Computed values

Within r2SCAN+rVV10, glassy Si$_{0.62}$N$_{0.32}$H$_{0.06}$ (2.383 g/cc) (remark: a learned potential made the glass) is found to have an electronic dielectric constant of 9.49 and an ε(0) of 13.2. In2TaNbO8 (space group P2) was studied in HSE06+BSE, where its ground-state direct-exciton binding energy equals 0.641 eV, its lowest bright exciton energy equals 4.588 eV and its refractive index at 589 nm including excitonic effects equals 2.271. Within AM05, hexagonal Sc$_{5}$Sn$_{3}$ (space group P6$_{3}$/mcm) is found to have an enthalpy of formation of -0.7 eV/atom. cubic YZr$_{3}$O$_{3}$N$_{3}$ (space group I2$_{1}$3) was studied in r²SCAN, where its crystallographic density D$_{x}$ equals 5.57 g/cc, its E$_{hull}$ (compound itself excluded from the hull) equals 62 meV atom⁻¹ and its cohesive energy per atom equals 7.13 eV/atom. cubic Bi$_{2}$Pd$_{2}$O$_{7}$ (space group Fd$\bar{3}$m) was studied in r²SCAN, where its incompressibility equals 186 GPa. cubic Fe$_{9}$Co$_{7}$ (space group Pm$\bar{3}$m) was studied in r²SCAN, where its crystallographic density D$_{x}$ equals 8.30 g/cc. Within r2SCAN shifted to the HSE06 gap, beta-BiBO (space group P2$_{1}$/c) is found to have a long-wavelength index of refraction of 1.88, an ε$_{inf}$ of 3.52, a n(589 nm) of 1.91, an optical birefringence (λ → ∞) of 0.043, a birefringence at a wavelength of 589 nm of 0.046 and an Abbe no. of 40. In experiments on BiB3O6 (C2), the refractive index is 1.7585 (single crystal, least principal value). In experiments on BiB3O6 (monoclinic, C2), the electronic permittivity is 2.9 (single crystal, along b, 300 K, polarized IR reflectivity). Within r²SCAN, cubic MnFeCoSb (space group F$\bar{4}$3m) is found to have a 3d-projected local density of states at the Fermi level per eV per manganese atom of 0.36, a 3d-projected local density of states at the Fermi level per eV per iron atom of 0.89, a 3d-projected local density of states at the Fermi level per eV per cobalt atom of 0.32, a 5s-projected local density of states at the Fermi level per eV per antimony atom of 0.013 and a 5p-projected local density of states at the Fermi level per eV per antimony atom of 0.13. Within r²SCAN, CoLi7 (space group I4/mmm) is found to have a frequency of the lowest Γ-point optical mode (negative values denote imaginary frequencies) of 124.6 cm^-1. Within r²SCAN, CaYNi2P2 (space group P-3m1) is found to have a mean Ca Bader volume of 13.1 Å3, a mean Y Bader volume of 14.3 Å3, a mean Ni Bader volume of 15.7 Å3 and a mean P Bader volume of 22.3 Å3. Within r2SCAN+rVV10, rhombohedral In$_{4}$SnS$_{8}$ (stannum indium sulfide) (space group R3m) is found to have a modulus of rigidity (G) of 23 GPa and a modulus of elasticity of 61 GPa. the trigonal Al$_{4}$Si$_{4}$C$_{7}$(0001) surface (space group P$\bar{3}$m1) was studied in r²SCAN, where its γ$_{surf}$ equals 1.1 J/m². monoclinic CuSe$_{2}$Cl (space group P2$_{1}$/c) was studied in r2SCAN+rVV10, where its average net Bader charge per Cu atom equals 0.58 e, its average net Bader charge per Se atom equals 0.02 e and its average net Bader charge per Cl atom equals -0.63 e. tetragonal CaTi$_{2}$Ir$_{3}$ (space group P4/mmm) was studied in r²SCAN, where its total DOS at the Fermi energy calculated with SOC equals 0.50 per eV per atom and its cohesive energy with SOC equals 5.89 eV/atom. zinc-blende SiGe (space group F$\bar{4}$3m) (under uniaxial strain of +1.5% in the [110] direction) was studied in SevenNet-l3i5 (machine-learned potential), where its average volume per atom equals 22 A^3/atom. monoclinic Na$_{3}$LaY$_{2}$Te$_{6}$ (space group C2/m) was studied in r2SCAN+rVV10, where its number of electrons in occupied 5d states per La atom equals 1.8, its number of electrons in occupied 4f states per La atom equals 0.2, its occupied La 4f band center relative to the valence band maximum equals -0.98 eV, its number of electrons in occupied 4d states per Y atom equals 1.8, its number of electrons in occupied 5s states per Te atom equals 1.7 and its occupied Te 5s band center relative to the valence band maximum equals -10.06 eV. K4UO2(CO3)3 (space group C2/c) was studied in r²SCAN, where its ΔE$_{hull}$ equals 0.0 meV atom⁻¹, its cohesive energy per atom equals 5.53 eV/atom, its crystallographic density D$_{x}$ equals 3.51 g/cc and its formation energy with SOC equals -2.220 eV/atom. In the lab, it shows a density of 3.531 g/cm³ (agricolaite, calculated from X-ray cell, X-ray density). Within r2SCAN+rVV10, AgPtTe4 (space group C2/m) is found to have a 4d-projected local density of states at the Fermi level per eV per silver atom of 0.13, a 5d-projected local density of states at the Fermi level per eV per platinum atom of 0.21, a 5s-projected local density of states at the Fermi level per eV per tellurium atom of 0.021 and a 5p-projected local density of states at the Fermi level per eV per tellurium atom of 0.51. rhombohedral Hf$_{3}$N (space group R$\bar{3}$c) was studied in r²SCAN, where its average volume per atom equals 17 A^3/atom. Within r2SCAN+rVV10, MoTe$_{2}$(001) (P2$_{1}$/m) on a Cs$_{2}$HgO$_{2}$(110) (I4/mmm) substrate (remark: this method failed a lab check: work of separation) is found to have a W$_{sep}$ of 0.29 J/m². Within HSE, tetragonal MgZn$_{2}$MnO$_{4}$ (space group I$\bar{4}$2m) is found to have a calculated band gap of 2.3 eV. Within r2SCAN+rVV10, orthorhombic SrZr$_{2}$Se$_{4}$ (space group Cmcm) is found to have an average net Bader charge per Sr atom of 1.51 e, an average net Bader charge per Zr atom of 1.82 e and an average net Bader charge per Se atom of -1.29 e. hexagonal Ta$_{6}$FeSb$_{2}$ (space group P$\bar{6}$2m) was studied in GGA-PBEsol, where its calculated band gap equals 0.0 eV. Within DFT-LDA, orthorhombic In$_{2}$GaAlP$_{4}$ (space group Amm2) is found to have a calculated E$_{g}$ (direct) of 1.030 eV.